Computed values

formula  symmetry  system  theory  remark  highest zone-center phonon [cm-1]  experimental value
γ-lithium metaborate  -  -  r²SCAN  without LO-TO splitting  969  -
MoRuNiAl  F-43m  on the lattice of TiRuNiAl  r²SCAN  without LO-TO splitting  324  -
TiSnPt2Se8  P2/m  -  rVV10  without LO-TO splitting  219  -
double perovskite tricalcium tungstate  -  +0.75% shear strain between [100] and [010]  PBEsol  without LO-TO splitting  798  unstrained Ca3WO6 (P21/c): highest zone-centre phonon 811 cm⁻¹ (powder, Raman)
Sr5NbN4F2  Amm2  -  r²SCAN  has imaginary modes; without LO-TO splitting  758  -
InGa3Al2Sb6  Pmm2  -  r²SCAN  without LO-TO splitting  326  -
LaSc2O4I  P4/mmm  -  HSE06  without LO-TO splitting  565  -
CdAs2  I4122  -0.8% uniaxial strain along [001]  HSE06  without LO-TO splitting  265  -
CsAlF4·2H2O  C2/c  -  r²SCAN  without LO-TO splitting  3316  -
Ti2PdAg  Fm-3m  -  r²SCAN  without LO-TO splitting  206  -
RuCuZn2  Fm-3m  -  PET-MAD-S 1.6 (machine-learned potential)  without LO-TO splitting  218  -
Rb3CrF7  P4/mbm  -  r²SCAN+U  has imaginary modes; without LO-TO splitting  646  -